First-principles data

[revTPSS] orthorhombic PbFeO(BO3) [Pnma]: spin contribution to the Fe magnetic moment = 3.61 μ_B
[LDA] Heusler Fe2VSn: spin contribution to the Fe magnetic moment = 0.95 μ_B, spin contribution to the V magnetic moment = 0.00 μ_B
[vdW-DF2] Bi2Fe4O9 [Pbam]: spin contribution to the Fe magnetic moment = 3.55 μ_B, spin contribution to the O magnetic moment = 0.18 μ_B; vs expt.: ordered moment 3.52 μB (single crystal, for Fe, 15 K, single-crystal neutron diffraction)
[PBE+D3] monoclinic FeTe2O5Br [P21/c] (remark: D3 may have made this false): spin contribution to the Fe magnetic moment = 3.64 μ_B; vs expt.: ordered moment 4.02 μB (single crystal, for Fe, amplitude of incommensurate modulated moment, combined 1.8 K and 5 K data, neutron diffraction)